{"compound": "GaLa3N", "space_group": "Imma", "method": "r2SCAN+rVV10", "dNN(La–N) [angstrom]": 2.53, "dNN(La–Ga) [angstrom]": 3.35}
{"compound": "Sr3C3Te", "space_group": "P-6m2", "method": "r2SCAN", "hole effective mass in the ab plane [mₑ]": 0.74, "c-axis hole mass mh,c [mₑ]": 0.68}
{"compound": "Rb2N3Br", "space_group": "P4/mbm", "method": "HSE06", "calculated minimum direct band gap [eV]": 5.23, "calculated band gap with SOC [eV]": 5.23}
{"compound": "CaSnIrO6", "space_group": "P-31c", "method": "r2SCAN", "mean onsite force constant of the calcium atoms [N/m]": 99, "mean onsite force constant of the tin atoms [N/m]": 385, "mean onsite force constant of the iridium atoms [N/m]": 753, "mean onsite force constant of the oxygen atoms [N/m]": 219}
{"compound": "zirconium disulfide", "space_group": "R-3m", "method": "r2SCAN with spin–orbit coupling", "remark": "The undoped crystal's own electrons and holes change the coefficient by 10 μV/K or more up to 10¹⁸ per cm³ at 900 K, and the second set's often at heavier doping and lower temperature too. Those values hang on the gap, and on giving electrons and holes the same relaxation time. r2SCAN usually makes a gap too narrow. HSE06 gives these bands a gap of 1.58 eV", "ratio of a-axis electrical conductivity to relaxation time at 600 K without doping [×10¹⁸ per Ω m s]": 0.00034, "ratio of a-axis electrical conductivity to relaxation time at 900 K without doping [×10¹⁸ per Ω m s]": 0.022, "intrinsic electrical conductivity in the c direction divided by the relaxation time at 600 K [×10¹⁸ per Ω m s]": 0.00041, "intrinsic electrical conductivity in the c direction divided by the relaxation time at 900 K [×10¹⁸ per Ω m s]": 0.023}
{"compound": "Al2CaSiO6", "space_group": "Cc", "system": "Mn_Al, 4a position with (x, y, z) = (0.3, 0.4, 0.97)", "method": "r2SCAN with HSE06 band edges", "remark": "further charges may be stable", "0–0 transition energy for electron capture starting from charge state +1 [eV]": 3.59, "relaxation energy for electron capture in charge state +1 [eV]": 1.30, "mean energy of the phonons coupled to electron capture by a center of charge +1 [meV]": 94, "Huang–Rhys factor (lower bound) for electron capture in the +1 charge state": 13.9, "classical CC-diagram barrier to nonradiative electron trapping by a defect of charge +1 [eV]": 1.00, "PL peak position for radiative electron capture by the +1 charge state [eV]": 2.29}
{"compound": "Sr2Ir2CuSi3", "space_group": "Amm2", "system": "neutral Si-on-Cu antisite, 32-atom cell", "method": "r2SCAN", "average outward relaxation of the first-neighbor shell around the defect [angstrom]": 0.003, "maximum host-atom displacement Δr_max [angstrom]": 0.041}
{"compound": "Cd2SnAs4", "space_group": "Pnma", "method": "r2SCAN+rVV10", "phonon cut-off frequency ν_max [cm^-1]": 262, "average phonon frequency [cm^-1]": 139, "Debye temperature from the first moment of the phonon density of states [K]": 267, "width of the widest forbidden frequency range between phonon bands [cm^-1]": 18, "E_ZPE [meV/atom]": 25.9, "gravimetric heat capacity at constant volume (298 K) [J/(g K)]": 0.259}
{"compound": "CuPtLa2", "space_group": "Pmc21", "method": "r2SCAN", "dNN(Pt–Cu) [angstrom]": 2.80, "dNN(La–Pt) [angstrom]": 3.06, "dNN(La–Cu) [angstrom]": 3.07}
{"compound": "BaIr2GaAs", "space_group": "I4mm", "method": "r2SCAN", "phonon cutoff energy [meV]": 31}
{"compound": "NpPb2S4", "space_group": "Pbam", "method": "r2SCAN+rVV10", "ΔE_hull [meV/atom]": 17, "energy of cohesion [eV/atom]": 4.51, "crystal density [g/cm3]": 7.01, "formation energy per atom including spin-orbit coupling [eV/atom]": -1.085}
{"compound": "A15 NiV3", "system": "dilute-limit Si incorporation", "method": "r2SCAN", "remark": "it replaces Ni", "enthalpy of dissolution per solute atom at saturation [eV]": -0.01, "solute relaxation volume [Å³ per solute atom]": 0.3}
{"compound": "MoSi2-type PdZr2", "method": "r2SCAN+rVV10", "average volume per atom [Å3/atom]": 19.8, "measured": "volume = 19.87 Å³/atom (diffraction)"}
{"compound": "Au2RhMn", "space_group": "P4/mmm", "method": "r2SCAN", "optical dielectric constant (real part, 633 nm)": -1.9, "ε2 at 633 nm": 29}
{"compound": "CaZrS3", "space_group": "Pnma", "method": "r2SCAN", "mean onsite force constant of the calcium atoms [N/m]": 80, "mean onsite force constant of the zirconium atoms [N/m]": 169, "mean onsite force constant of the sulfur atoms [N/m]": 117}
{"compound": "Ba5Sb4", "space_group": "Cmce", "method": "r2SCAN with spin–orbit coupling", "remark": "The undoped crystal's own electrons and holes change the coefficient by 10 μV/K or more up to 10¹⁹ per cm³ at 600 K and up to 10²⁰ at 900 K, and the second set's often at heavier doping and lower temperature too. Those values hang on the gap, and on giving electrons and holes the same relaxation time. r2SCAN usually makes a gap too narrow. HSE06 gives these bands a gap of 0.69 eV", "300 K intrinsic carrier concentration [cm^-3]": 1.4e+16, "600 K intrinsic carrier concentration [cm^-3]": 3.2e+18, "900 K intrinsic carrier concentration [cm^-3]": 2.4e+19}
{"compound": "Ac2NSeBr", "space_group": "C2/m", "method": "r2SCAN+rVV10 shifted to the HSE06 gap", "calculated absorption threshold measured from the band-gap energy [eV]": 0.83, "absorption threshold for vertical transitions at α = 10 μm⁻¹ [eV]": 3.36, "direct-transition absorption coefficient α(589 nm) [per μm]": 0.00, "ideal PCE at 0.5 μm absorber thickness (direct transitions only) [%]": 5.1}
{"compound": "AuBa6P2", "space_group": "C2/m", "method": "r2SCAN+rVV10", "zz component of the P electric-field-gradient tensor in its principal axis system [×10²¹ V/m²]": 0.95}
{"compound": "LuPO4(100)/TiO2(110) [P42/mnm] interface", "method": "r2SCAN+rVV10", "work per unit area to separate the interface into two free surfaces [J m⁻²]": 0.440, "shortest nearest-neighbor distance across the interface [angstrom]": 2.24, "potential step due to the interface dipole [eV]": -0.310}
{"compound": "AlSrSi", "space_group": "I41md", "system": "constrained to the SrGaSi lattice", "method": "r2SCAN", "electronic DOS in a window of about ±0.2 eV centered on the Fermi energy [states/eV per atom]": 0.396, "free-carrier plasma energy averaged over all directions [eV]": 3.827, "basal-plane Drude plasma energy ħω_p [eV]": 4.005, "Drude ħω_p (c-axis component) [eV]": 3.444, "ρ × λ (directional average) [10⁻¹⁶ Ω m²]": 19.29, "ab-plane ρ × λ [10⁻¹⁶ Ω m²]": 18.22}
{"compound": "Mg5BaSb4", "space_group": "P-3m1", "system": "conduction electrons", "method": "HSE06 with spin–orbit coupling", "absolute Seebeck coefficient S(T = 600 K) at doping level N = 1e+18 cm⁻³ [uV/K]": -562, "absolute Seebeck coefficient S(T = 600 K) at doping level N = 1e+19 cm⁻³ [uV/K]": -369, "absolute Seebeck coefficient S(T = 600 K) at doping level N = 1e+20 cm⁻³ [uV/K]": -181, "absolute Seebeck coefficient S(T = 600 K) at doping level N = 1e+21 cm⁻³ [uV/K]": -49}
{"compound": "ordered In0.2Al0.8P", "space_group": "R3m", "method": "PET-OMat-S (machine-learned potential)", "min. optical phonon freq. at Γ (imag. as negative) [cm^-1]": 52.53}
{"compound": "hexaiodobenzene", "space_group": "P21/c", "system": "biaxial ε∥ = -0.75%, (001) plane", "method": "r2SCAN+D3(BJ)-ATM", "hole effective mass mh* harmonically averaged over directions [mₑ]": 1.400, "ΔE vs. the undeformed cell [meV/atom]": 0.243, "direction-averaged in-plane stress σip (positive for tension) [GPa]": -0.206}
{"compound": "MgCo4In3", "space_group": "P4/mmm", "method": "MACE-MPA-0 (machine-learned potential)", "formation energy per atom [eV/atom]": 0.11}
{"compound": "Cu2BeSiS4", "space_group": "I-42m", "system": "Cr on Cu's site", "method": "r2SCAN with HSE06 band edges", "remark": "further charges may be stable", "0–0 transition energy for electron capture starting from charge state +1 [eV]": 1.73, "relaxation energy for electron capture in charge state +1 [eV]": 0.19, "mean energy of the phonons coupled to electron capture by a center of charge +1 [meV]": 52, "Huang–Rhys factor (lower bound) for electron capture in the +1 charge state": 3.7, "classical CC-diagram barrier to nonradiative electron trapping by a defect of charge +1 [eV]": 3.12, "PL peak position for radiative electron capture by the +1 charge state [eV]": 1.54}
{"compound": "ordered Mg0.5Zn0.5Te", "space_group": "Pna21", "system": "at 300 kelvin", "method": "r2SCAN+rVV10", "phonon frequency at which cumulative κ_lat reaches 50% of the total [cm^-1]": 29, "phonon frequency at which cumulative κ_lat reaches 90% of the total [cm^-1]": 66}
{"compound": "PtNi2FeN", "space_group": "P4/mmm", "method": "r2SCAN", "net magnetic moment μ [μB/atom]": 0.86}
{"compound": "Tl3NpSb2Se6", "space_group": "C2/m", "method": "HSE06", "calculated minimum direct band gap [eV]": 1.32}
{"compound": "CaAg2Sn", "space_group": "Pmmn", "method": "HSE06", "calculated band gap [eV]": 0.00}
{"compound": "Ce3S4", "space_group": "I-43d", "system": "(100) surface", "method": "r2SCAN", "specific surface energy [J m⁻²]": 0.74}
{"compound": "Sn3Ag2Ba", "space_group": "P6/mmm", "method": "BLYP", "min. optical phonon freq. at Γ (imag. as negative) [cm^-1]": 18.88}
{"compound": "Pd2Ni2Pt4Mg", "space_group": "Imm2", "method": "r2SCAN+rVV10", "net magnetic moment μ [μB/atom]": 0.32}